First-principles data

Experiment gives AgCd2GaS4 (Pmn21) a volume of 23.30 Å³/atom (293 K, diffraction) and a density of 4.726 g/cm³ (orthorhombic, X-ray density). r2SCAN predicts that AgCd2GaS4 in Pmn21 has a volume at 300 K of 23.66 Å³/atom, a density at 300 K of 4.66 g/cm³, a static bulk modulus of 63 GPa, a bulk modulus at 0 K of 62 GPa, a bulk modulus at 300 K of 61 GPa and a heat capacity at constant pressure at 300 K of 184.8 J/(mol K).
Measurements on MgSiN2 (Pna21) find a density of 3.12 g/cm³ (X-ray density, X-ray powder diffraction), a bulk modulus of 184 GPa (powder) and a heat capacity of 61.72 J/(mol K) (polycrystal, 300 K, adiabatic calorimetry). r2SCAN predicts that beta-NaFeO2-type magnesium silicon nitride (MgSiN2) has a volume at 300 K of 10.71 Å³/atom, a density at 300 K of 3.12 g/cm³, a static bulk modulus of 186 GPa, a bulk modulus at 0 K of 181 GPa, a bulk modulus at 300 K of 180 GPa and a heat capacity at constant pressure at 300 K of 61.2 J/(mol K).
As measured, AgInSe2 (chalcopyrite, I-42d) has a density of 5.81 g/cm³ (X-ray) and a bulk modulus of 42 GPa. As measured, AgInSe2 (I-42d) has a volume of 27.27 Å³/atom (diffraction). r2SCAN predicts that AgInSe2 in R-3m has a volume at 300 K of 23.04 Å³/atom, a density at 300 K of 6.86 g/cm³, a static bulk modulus of 66 GPa, a bulk modulus at 0 K of 65 GPa, a bulk modulus at 300 K of 60 GPa and a heat capacity at constant pressure at 300 K of 102.8 J/(mol K).
r2SCAN predicts that CuAu-ordered In0.5Ga0.5P in P-4m2, no. 115 has a volume at 300 K of 23.05 Å³/atom, a density at 300 K of 4.44 g/cm³, a static bulk modulus of 77 GPa, a bulk modulus at 0 K of 75 GPa, a bulk modulus at 300 K of 75 GPa and a heat capacity at constant pressure at 300 K of 44.6 J/(mol K).
r2SCAN gives Mg3CdO4 in Pmn21 a volume at 300 K of 12.93 Å³/atom, a density at 300 K of 4.00 g/cm³, a static bulk modulus of 120 GPa, a bulk modulus at 0 K of 116 GPa, a bulk modulus at 300 K of 116 GPa and a heat capacity at constant pressure at 300 K of 152.8 J/(mol K).
r2SCAN gives Mg3Ta2Al18 in Fd-3m a volume at 300 K of 17.60 Å³/atom, a density at 300 K of 3.78 g/cm³, a static bulk modulus of 93 GPa, a bulk modulus at 0 K of 91 GPa, a bulk modulus at 300 K of 89 GPa and a heat capacity at constant pressure at 300 K of 534 J/(mol K).
In experiments on MgTiO3 (R-3), the volume is 10.26 Å³/atom (diffraction), the bulk modulus is 161 GPa (single crystal, high-pressure single-crystal X-ray diffraction) and the heat capacity is 91.88 J/(mol K) (298 K). In experiments on MgTiO3 (hexagonal, R-3), the density is 4 g/cm³ (approximate). r2SCAN gives LiNbO3-type MgTiO3 in R3c a volume at 300 K of 10.31 Å³/atom, a density at 300 K of 3.87 g/cm³, a static bulk modulus of 175 GPa, a bulk modulus at 0 K of 168 GPa, a bulk modulus at 300 K of 165 GPa and a heat capacity at constant pressure at 300 K of 93.0 J/(mol K).
Measurements on Al5C3N (P63mc) find a volume of 11.22 Å³/atom (diffraction) and a density of 3.039 g/cm³ (X-ray density, X-ray diffraction). r2SCAN gives Al5C3N in P63/mmc a volume at 300 K of 11.22 Å³/atom, a density at 300 K of 3.04 g/cm³, a static bulk modulus of 180 GPa, a bulk modulus at 0 K of 175 GPa, a bulk modulus at 300 K of 173 GPa and a heat capacity at constant pressure at 300 K of 148.5 J/(mol K).
As measured, Dy2O3 (Ia-3) has a volume of 15.01 Å³/atom (diffraction), a density of 8.16 g/cm³, a bulk modulus of 150 GPa (293 K) and a heat capacity of 116.3 J/(mol K) (298 K). r2SCAN predicts that monoclinic Dy2O3 in C2/m has a volume at 300 K of 13.82 Å³/atom, a density at 300 K of 8.96 g/cm³, a static bulk modulus of 158 GPa, a bulk modulus at 0 K of 154 GPa, a bulk modulus at 300 K of 152 GPa and a heat capacity at constant pressure at 300 K of 103.5 J/(mol K).
Experimentally, Nb2C (P-3m1) has a density of 7.85 g/cm³ (Mo2C type, x-ray). Experimentally, Nb2C (β) has a heat capacity of 63.6 J/(mol K) (298.15 K, low-temperature calorimetry). r2SCAN gives Nb2C (diniobium carbide) in P-3m1, no. 164 a volume at 300 K of 14.21 Å³/atom, a density at 300 K of 7.70 g/cm³, a static bulk modulus of 232 GPa, a bulk modulus at 0 K of 228 GPa, a bulk modulus at 300 K of 226 GPa and a heat capacity at constant pressure at 300 K of 60.3 J/(mol K).
Experiment gives Ru2B3 (P63/mmc) a volume of 9.36 Å³/atom (diffraction) and a density of 8.32 g/cm³ (hexagonal, theoretical density from lattice). r2SCAN gives Ru2B3 in P63/mmc a volume at 300 K of 9.44 Å³/atom, a density at 300 K of 8.25 g/cm³, a static bulk modulus of 309 GPa, a bulk modulus at 0 K of 301 GPa, a bulk modulus at 300 K of 298 GPa and a heat capacity at constant pressure at 300 K of 86.0 J/(mol K).
In experiments on Sc2S3 (Fddd), the density is 2.91 g/cm³ (orthorhombic, 298 K). r2SCAN predicts that Sc2S3 (scandium(III) sulfide) in Fddd, no. 70 has a volume at 300 K of 21.61 Å³/atom, a density at 300 K of 2.86 g/cm³, a static bulk modulus of 62 GPa, a bulk modulus at 0 K of 60 GPa, a bulk modulus at 300 K of 59 GPa and a heat capacity at constant pressure at 300 K of 113.0 J/(mol K).
As measured, Mg2SiO4 (Pnma) has a volume of 10.37 Å³/atom (diffraction), a density of 3.217 g/cm³ (olivine), a bulk modulus of 128 GPa (orthorhombic, polycrystal, 293 K) and a heat capacity of 118.5 J/(mol K) (298.15 K, evaluated table of thermochemical data). r2SCAN predicts that forsterite (magnesium orthosilicate) (Mg2SiO4) has a volume at 300 K of 10.48 Å³/atom, a density at 300 K of 3.19 g/cm³, a static bulk modulus of 130 GPa, a bulk modulus at 0 K of 125 GPa, a bulk modulus at 300 K of 123 GPa and a heat capacity at constant pressure at 300 K of 119.0 J/(mol K).
When P2Te2O9 (Cc) is measured, the volume is 13.21 Å³/atom (298 K, diffraction). r2SCAN gives P2Te2O9 in Cc, no. 9 a volume at 300 K of 13.39 Å³/atom, a density at 300 K of 4.40 g/cm³, a static bulk modulus of 56 GPa, a bulk modulus at 0 K of 55 GPa, a bulk modulus at 300 K of 53 GPa and a heat capacity at constant pressure at 300 K of 221 J/(mol K).
As measured, NbN (P-6m2) has a volume of 10.44 Å³/atom (diffraction). As measured, NbN (hexagonal epsilon-NbN, P63/mmc) has a bulk modulus of 373.3 GPa (ceramic, 300 K, ultrasonic interferometry). As measured, NbN (phase not stated) has a density of 8.4 g/cm³ (298 K) and a heat capacity of 38.99 J/(mol K) (298.15 K). r2SCAN gives WC-type NbN in P-6m2 a volume at 300 K of 10.94 Å³/atom, a density at 300 K of 8.11 g/cm³, a static bulk modulus of 330 GPa, a bulk modulus at 0 K of 324 GPa, a bulk modulus at 300 K of 321 GPa and a heat capacity at constant pressure at 300 K of 37.0 J/(mol K).
r²SCAN+rVV10 predicts that ordered Ga0.75Al0.25Sb in P-43m, no. 215 has a volume at 300 K of 28.83 Å³/atom, a density at 300 K of 5.21 g/cm³, a static bulk modulus of 56 GPa, a bulk modulus at 0 K of 56 GPa, a bulk modulus at 300 K of 55 GPa and a heat capacity at constant pressure at 300 K of 47.2 J/(mol K).